Computed values

Crystal & Space group & System & Functional & Remark & Result & expt. \\
\hline
tetragonal Hf3Ni2Pd & P4/mmm, tetragonal & - & PBEsol & - & cell volume per atom 16.2 Å3/atom & - \\
hexagonal Ca2O12SrY6 & P-6, hexagonal & temperature: 300 & Boltzmann equation in the hybrid HSE06 & - & phonon ⟨Γ/ω⟩ at room temperature (HSE06, BTE) 9.38 % & - \\
zinc blende GeSi & - & H_i–V_Ge, an ordered alloy & HSE06 & v_Ge–H_i(-1) can rearrange into a lower defect; v_Ge–H_i(-2) can rearrange into a lower defect & trap level Et − Ev (2-/-) 0.96 eV; trap depth Ec − Et (2-/-) 0.13 eV & - \\
orthorhombic SrHfO3(101)/hexagonal Ru(10-10) interface & - & - & r²SCAN+rVV10 & this method missed its lab check & static εzz of the film (z along the normal) 27.9 & - \\
monoclinic S3Sb4Se3 & P2_1/m, monoclinic & neutral point defect V_Sb, site 2e at 0.68 0.25 0.53, Sb-rich & r²SCAN+rVV10 & - & energy of formation 2.23 eV & - \\
hexagonal FHLa2Se2 & P-6m2, hexagonal & neutral point defect V_La (next to 3 F), 24-atom cell & M06-SX & doubtful: the cells may be in different spin or electronic states, so their differences needn't come from the stated change & theoretical widest band gap in the vicinity of the Fermi level 2.731 eV & - \\
triclinic CuF6Mo & P-1, triclinic & - & r²SCAN+U & - & K0 31 GPa & - \\
rhombohedral AsCuGeS(0001) & R3m, rhombohedral & As termination above Ge & r2SCAN & - & WF 4.73 eV & - \\
monoclinic BaHfO7Si2 & C2, monoclinic & - & r2SCAN & - & effective mass mn* for electrons 17° away from [101] 1.4 m_0; effective mass mn* for electrons 7° away from [10−1] 2.6 m_0; electron mass parallel to the b-axis 4.8 m_0 & - \\
monoclinic GeIrSe & P2_1/c, monoclinic & - & r2SCAN & - & electron mass parallel to the b-axis 0.33 m_0; me* at 7° from the ab-plane normal 0.49 m_0; electron m* at 7° relative to the a axis 1.4 m_0 & - \\
AlC2Ta3 MAX phase & - & at 300 K & r2SCAN & metallic, and in good metals electrons carry most of the heat; the lattice part leaves out scattering by electrons, so may be too high & electronic heat conductivity λe at room temperature by the Wiedemann–Franz–Lorenz law 28 W/mK; κ_lat 40 W/mK; lattice thermal conductivity κl in the absence of isotopic disorder 41 W/mK; κ_lat (grain size 100 nm) 19 W/mK; lattice component of thermal diffusivity 17 mm²/s; isochoric heat capacity per unit volume 2.44 MJ/(m³ K); specific-heat-weighted anharmonic phonon linewidth in percent of frequency 0.28 & - \\
Sc5Ga2Bi & I4/mcm & - & r2SCAN & - & mean interband contribution to Im ε between 800 and 2500 nm 26.2; average 700–1350 nm optical absorption per particle volume for a small spherical nanoparticle in water 5.9 μm² per μm³; average 400–700 nm optical absorption per particle volume for a small spherical nanoparticle in water 18.6 μm² per μm³ & - \\
tetragonal Mn4O24PbSb4Sr7 & I-4, tetragonal & - & r2SCAN & - & site magnetic moment (max.) 3.25 μB; net magnetization 0.37 T; min(E_non-FM) − EFM 3 meV per magnetic atom & - \\
NaTlMg2F6 & P4/mmm & - & r2SCAN & - & EFG Vzz (Mg) -0.043 ×10²¹ V/m²; EFG asymmetry parameter η at the Mg site 0.00; Mg NQCC (absolute value) 0.205 MHz; highest NQR transition frequency for Mg 0.061 MHz & - \\
monoclinic CoCu4Ge2S7 & C2, monoclinic & - & r2SCAN & - & hole effective mass mh* at 26° to the [101] axis 0.43 m_0; b-axis hole effective mass 1.1 m_0; hole effective mass mh* at 6° to the [10−1] axis 6.9 m_0 & - \\
ScNbO4 & P21/c & - & r²SCAN+D3(BJ)-ATM & - & lowest zone-centre optic mode frequency (negative when imaginary) -94.36 cm⁻¹; average high-frequency dielectric constant 5.315; long-wavelength refractive index n∞ averaged over polarisation directions 2.305 & - \\
trigonal BaF6Mn2 & P-31m, trigonal & - & HSE06 & - & cell volume per atom 16.8 Å3/atom & - \\
SnSb2Te4 & R-3m & - & rev-vdW-DF2 & - & cell volume per atom 32.6 Å3/atom & volume = 31.94 Å³/atom (diffraction) \\
Fe3Al2Ge & P-3m1 & - & r2SCAN & - & K0 116 GPa & - \\
tetragonal AgMoSc2 & P4/mmm, tetragonal & - & r2SCAN & - & electronic density of states at the Fermi level N(EF) 0.81 per eV per atom & - \\
monoclinic Pr2(HPO3)3·H2O & P2_1/c, monoclinic & point defect Pr_i & r²SCAN with HSE06 band edges & 4f levels left out & trap level Et − Ev (-/0) 5.18 eV; trap depth Ec − Et (-/0) 2.24 eV; trap level Et − Ev (2-/-) 5.47 eV; trap depth Ec − Et (2-/-) 1.96 eV; trap level Et − Ev (3-/2-) 5.73 eV; trap depth Ec − Et (3-/2-) 1.69 eV & - \\
tetragonal Al2Pd9Ta & P4/mmm, tetragonal & - & r2SCAN & - & G-modulus 75.9 GPa; modulus of elasticity 201 GPa; Poisson ratio (ν) 0.33; volumetric mass density 11.2 g cm⁻³; bulk modulus 192 GPa; universal anisotropy index A^U 0.88 & - \\
monoclinic Ir4Si5 & P2_1/m, monoclinic & - & HSE06 + spin-orbit coupling & - & σ/τ in the direction of maximum conductivity at zero doping and T = 300 K 590 ×10¹⁸ per Ω m s; σ/τ in the direction of maximum conductivity at zero doping and T = 600 K 590 ×10¹⁸ per Ω m s; σ/τ in the direction of maximum conductivity at zero doping and T = 900 K 590 ×10¹⁸ per Ω m s; intrinsic conductivity per relaxation time σ/τ at room temperature along the second most conductive axis 170 ×10¹⁸ per Ω m s; intrinsic conductivity per relaxation time σ/τ at 600 K along the second most conductive axis 170 ×10¹⁸ per Ω m s; intrinsic conductivity per relaxation time σ/τ at 900 K along the second most conductive axis 170 ×10¹⁸ per Ω m s & - \\
monoclinic As3GeInZn & Cm, monoclinic & p-type carriers & HSE06 + spin-orbit coupling & - & thermoelectric power at room temperature and a carrier density of 1e+18 cm⁻³ 346 μV K⁻¹; thermoelectric power at room temperature and a carrier density of 1e+19 cm⁻³ 177 μV K⁻¹; thermoelectric power at room temperature and a carrier density of 1e+20 cm⁻³ 74 μV K⁻¹; thermoelectric power at room temperature and a carrier density of 1e+21 cm⁻³ 31 μV K⁻¹ & - \\